The measured electron affinity of barium is 14 kJ/mol. Tables give the electron affinity of lanthanum as 54 kJ/mol. Cerium has an electron affinity of 58 kJ/mol. In the gas phase, praseodymium has an electron affinity of 11 kJ/mol as a free atom.